First-principles data

r2SCAN run on orthorhombic strontium lanthanum copper oxide (Sr2LaCu3O6) in #63 finished: calculated band gap = 0.00 eV
HISS run on trigonal Al1 Ga2 P1 Sb2 in #156, biaxial ε∥ = +2%, (10-10) plane (remark: doubtful) finished: calculated band gap = 0.22 eV
LDA run on orthorhombic Mg1 Se1 Te4 Zn4 in #44 finished: calculated band gap = 1.11 eV
HSE06 run on monoclinic gadolinium tungstate finished: calculated band gap = 5.23 eV
r2SCAN run on cuprite red copper oxide finished: calculated band gap = 0.79 eV [experiment: band gap = 2.17 eV (0 K, direct)]
HSEsol run on ordered GeS1.5Se0.5, 2D slab finished: calculated band gap = 0.80 eV
HSE06 run on tetragonal lithium manganese antimonide (LiMnSb) in #129 finished: calculated band gap = 1.28 eV
HSE06 run on alpha-CuAlBr4 in P-42c, (101) surface, 10.0 Å film finished: calculated band gap = 4.21 eV [experiment: bulk CuAlBr4 (P-42c): optical gap = 4.39 eV (powder, diffuse reflectance onset)]
HSE06 run on monoclinic intermetallic Co3NiAl2 in #8, biaxial ε∥ = -0.8%, (100) plane finished: calculated band gap = 0.00 eV
DD-PBE0 run on Mg2ZnHgSe4 in Cm, -2% uniaxial strain along [100] finished: calculated band gap = 2.02 eV
HSE06 run on rhombohedral Br1 Co1 Te1 in #160 finished: calculated band gap = 1.54 eV
HSE06 run on AlGe in Cm finished: calculated band gap = 0.00 eV
r2SCAN run on cubic rubidium cadmium neptunium oxide (Rb2CdNpO6) in #225 finished: calculated band gap = 0.00 eV
r2SCAN run on hexagonal titanium zirconium bismuth phosphide (Ti3ZrBi2P2) in #187, 23% unlike-species pairs, P3m1 ordering finished: calculated band gap = 0.00 eV
r2SCAN run on orthorhombic bismuth molybdenum nitride (BiMoN3) in #40, ε_[100] = -1%, uniaxial finished: calculated band gap = 0.83 eV
HSE06 run on orthorhombic Hg1 In1 Na1 Te5 Zn2 in #19 finished: calculated band gap = 1.41 eV
HSE06 run on triclinic C14H8N2O8 in #2 finished: calculated band gap = 3.53 eV
r2SCAN run on monoclinic calcium metaniobate in #12 finished: calculated band gap = 4.17 eV
r²SCAN+D4 run on rhombohedral Ag1 Sb1 Te3 in #166 finished: calculated band gap = 0.00 eV
HSE06 run on cubic As1 Ir1 Te1 in #198 finished: calculated band gap = 1.45 eV
HISS run on tetragonal barium uranium copper oxide (Ba2UCuO6) in #87, (100) facet, film 8.5 angstroms in thickness (remark: doubtful) finished: calculated band gap = 0.00 eV
r2SCAN run on LiNiGaAl in F-43m finished: calculated band gap = 0.00 eV
HSE06+D3(BJ) run on orthorhombic diniobium pentoxide in #59 finished: calculated band gap = 3.81 eV [experiment: Nb2O5 (U3O8 type): band gap = 3.3 eV]
N12-SX run on trigonal magnesium zinc oxide (Mg2ZnO3) in #156, pressure: 12 GPa finished: calculated band gap = 4.07 eV